First-principles data

We ran DFT (r2SCAN) on SrAcPd₂ [Amm2] and found that its Vzz at the Sr nucleus is -1.02 ×10²¹ V/m², its Sr-site field-gradient asymmetry parameter is 0.05, its Sr quadrupolar coupling magnitude is 7.53 MHz, its highest NQR transition frequency for Sr is 1.25 MHz, its Vzz at the Ac nucleus is 4.56 ×10²¹ V/m² and its Ac-site field-gradient asymmetry parameter is 0.43.

When a TlCo₂Te₂(131) slab [Cmmm] is calculated with DFT (r2SCAN), the surface energy per unit area is 0.23 J/m^2.

When Li10PbSi2O10 [C2/m] is calculated with DFT (r2SCAN), the Vzz at the Pb nucleus is -46.4 ×10²¹ V/m² and the Pb-site field-gradient asymmetry parameter is 0.53.

We ran TASK on AlN (aluminum nitride) [Fm3̄m] and found that its calculated band gap Eg is 6.63 eV. In the lab, AlN (wurtzite, P63mc) shows a band gap of 6.2 eV (298 K).

When Sr₂AlVO₆ [Fm3̄m] is calculated with DFT-PBEsol, the volume is 10.8 Å³ per atom.

When LiNbO3-type lithium tantalate is calculated with hybrid DFT (HSE06), the calculated minimum direct energy gap is 5.45 eV, the calculated E_gap with SO coupling is 5.31 eV and the calculated smallest direct gap including spin–orbit coupling (SOC) is 5.33 eV. Experimentally, LiTaO3 (R3c) has a smallest direct gap of 4.9 eV (298 K) and a band gap of 4.8 eV.

We ran hybrid DFT (HSE06) on Ba6Se3TeS2 [C2/m] and found that its volume is 36.5 Å³ per atom.

When PdHg(101) [P4/mmm]/V₂O₅(001) [P2₁/m] is calculated with r2SCAN+rVV10 (remark: this method failed a lab check: work of separation), the ideal work of separation is 0.72 J/m^2.

We ran DFT (r2SCAN) on InGaAl₂N₃P [Imm2] and found that its energy per atom referenced to the Cm atomic arrangement is 6.631 meV/atom.

We ran r2SCANh on FeF₃ (iron trifluoride) [I4̄] and found that its volume is 16.5 Å³ per atom. When FeF3 (R-3c) is measured, the volume is 12.98 Å³/atom (diffraction).

We ran EAM (force field) on TaPt2 [Immm] (at 12 GPa) and found that its lowest zone-centre optic mode frequency (negative when imaginary) is 80.77 1/cm.

When B₂Cl₃I₃ [Pm] is calculated with DFT (LDA), the bulk modulus is 9 GPa.

When Ta₁₄Ni [P4₂/mnm] is calculated with DFT (r2SCAN), the formation energy is -0.02 eV/atom.

When SrAu₆Ga [R3̄m] is calculated with DFT (r2SCAN), the electronic DOS at the Fermi energy is 0.21 per eV per atom.

When TaW2Ti [C2/m] is calculated with DFT (r2SCAN), the D(E) averaged from about 0.2 eV below to about 0.2 eV above EF is 1.052 states/eV per atom, the Fermi-surface average of vF is 4.636 10⁵ m/s, the Drude ħω_p (rms average over x, y and z) is 6.886 eV and the ρ0λ averaged over transport directions is 5.936 10⁻¹⁶ Ω m².

We ran DFT (r2SCAN) on Sr₁₂Au₆N [R3̄] and found that its 4d-projected local density of states at the Fermi level per eV per strontium atom is 0.51, its 5d-projected local density of states at the Fermi level per eV per gold atom is 0.023 and its 2p-projected local density of states at the Fermi level per eV per nitrogen atom is 0.13.

We ran DFT (r2SCAN) on anatase-type TaNO and found that its lowest zone-centre optic mode frequency (negative when imaginary) is 101.1 1/cm.

When Co₂AlSi [Fm3̄m] is calculated with r2SCAN, from the optical spectrum, the plasma frequency of the Drude term is 5.75 eV.

When Ti₅Ga₄ [P6₃/mcm] is calculated with DFT (r2SCAN), the paramagnetic Curie temperature θp is 237 K.

When tetragonal perovskite PbVO₃ (double counting: following, bands: r2scan, kelvin: 600, wavelength: 633) is calculated with r2SCAN+DMFT at 600 K with no U on the anions, paramagnetic, at long wavelengths, the long-wavelength refractive index from DMFT is 2.59.

When Sb(SeO₃)F [P2₁/m] is calculated with r2SCAN+rVV10 shifted to the HSE06 gap, the refractive index along the a axis at 589 nm is 1.82, the RI (λ = 589 nm, ⊥ ab plane) is 1.98 and the refractive index at 589 nm for light polarized along b is 2.09.

When Mg₂ScUO₆ [R3] is calculated with r2SCAN+U, the Vzz at the Sc nucleus is 1.23 ×10²¹ V/m², the Sc-site field-gradient asymmetry parameter is 0.00, the Sc quadrupolar coupling magnitude is 6.56 MHz and the highest NQR transition frequency for Sc is 1.40 MHz.

When Zr5In2C3 [R-3m] is calculated with DFT (r2SCAN), the bulk modulus is 138 GPa.

We ran DFT (r2SCAN) on Dy3Ni6Al2 [Im-3m] and found that its λe-ph is 0.33, its share of the total EPC constant due to the three lowest-frequency phonon branches is 6 %, its critical temperature for superconductivity with the 4f electrons treated as nonmagnetic is 0.00 K, its anisotropic superconducting Tc neglecting 4f magnetic moments is 0.15 K, its electronic heat capacity coefficient renormalised by electron-phonon coupling is 19 mJ/(K² mol of formula units) and its spin-summed density of states at the Fermi energy is 0.54 per eV per atom.

We ran r2SCAN+U on FeRh₃O₆ [R3] (remark: without LO-TO splitting) and found that its ω_max(Γ) is 630 1/cm.

We ran DFT (r2SCAN) on LiLa₂Pt₄Si₃ [P4̄m2] and found that its Vzz at the Li nucleus is 0.14 ×10²¹ V/m², its Li-site field-gradient asymmetry parameter is 0.00, its Li quadrupolar coupling magnitude is 0.134 MHz, its highest NQR transition frequency for Li is 0.067 MHz, its Vzz at the La nucleus is -7.04 ×10²¹ V/m² and its La-site field-gradient asymmetry parameter is 0.03.

When K3AsS3 [P213] is calculated with hybrid DFT (HSE06), the calculated minimum direct energy gap is 3.60 eV and the calculated E_gap with SO coupling is 3.58 eV.

We ran hybrid DFT (HSE06) on N replacing O adjacent to Y replacing Ge in hexagonal germania (remark: N_O–Y_Ge(+3) can rearrange into a lower defect; N_O–Y_Ge(+3) may not be converged; N_O–Y_Ge can rearrange into a lower defect; a lower state of N_O–Y_Ge(+3) may be missing; another spin is within 0.1 eV) and found that its net spin magnetic moment ms at defect charge +3 is 1 μ_B.

When YMg₂S₃ [P3̄m1] is calculated with DFT (r2SCAN), the dip position in the reflection spectrum is 540 nm and the minimum reflectance of the dip is 9 %.

We ran r2SCAN+rVV10 on Mo₂N(101) [I4₁/amd]/InF₃(011̄2) [R3̄c] and found that its shortest film–substrate distance is 2.12 Å and its dipole potential step across the interface is -1.32 eV.

We ran DFT (r2SCAN) on RbKPt₂O₄ [Amm2] and found that its magnetization M is 0.00 Bohr magnetons per atom.

We ran DFT-PBEsol on Ag₂HgSnS₂Se₂ [Fmm2] and found that its lowest zone-centre optic mode frequency (negative when imaginary) is 19.45 1/cm, its average κL at 300 K is 0.612 W/m·K and its average lattice thermal conductivity of the isotopically pure crystal at 300 K is 0.613 W/m·K.